Computed values

LiH2SI (#51)
functional: r2SCAN+rVV10
energy above the convex hull: 7 meV atom⁻¹
cohesive energy per atom: 2.81 eV/atom
D_calc: 2.86 g/cm³
energy of formation including the spin-orbit interaction: -0.639 eV/atom

C15H13Br4NO4 (#2)
functional: r2SCAN+rVV10 shifted to the HSE06 gap
energy at which direct absorption first reaches 1 per micrometre: 3.32 eV
computed onset–gap separation (E_onset − E_gap): 0.01 eV
energy at which direct absorption first reaches 10 per micrometre: 3.37 eV
direct absorption coefficient at 589 nm: 0.00 per μm
ideal solar cell efficiency η (thickness L = 0.5 μm, direct absorption): 2.2 %

wurtzite BP (#186), -0.8% uniaxial strain along [0001]
functional: HSE06 hybrid DFT
computed minimum direct band gap: 3.608 eV
measured: BP (F-43m): smallest direct gap = 4.25 eV (film, photo- and electroreflectance)

Pt2SnS6 (#12), Pt vacancy (V_Pt), in the growth that favours it most
functional: r2SCAN+rVV10 with HSE06 band edges
formation energy in the +2 charge state with the Fermi level at the valence band maximum: 1.76 eV
formation energy in the +1 charge state with the Fermi level at the valence band maximum: 2.06 eV
formation energy in the 0 charge state with the Fermi level at the valence band maximum: 2.91 eV
formation energy in the -1 charge state with the Fermi level at the valence band maximum: 4.26 eV
formation energy in the -2 charge state with the Fermi level at the valence band maximum: 5.68 eV
formation energy in the -3 charge state with the Fermi level at the valence band maximum: 7.78 eV

V2MoFe (#123)
functional: r2SCAN meta-GGA
net spin moment: 0.16 μ_B/atom

BiSc3In2N6 (#156)
functional: evGW0@PBEsol
computed minimum direct band gap: 2.357 eV

Mg5In3 (Fmmm)
functional: r2SCAN meta-GGA
ε_2^inter(3 eV): 6.2
ε_2^inter(5 eV): 1.0

cubic ZnS(110) deposited on tetragonal BaWO4(001)
functional: r2SCAN+rVV10
work of separation W_sep: 0.42 J/m^2
minimum interfacial distance: 2.00 angstrom
interface dipole barrier: 1.25 eV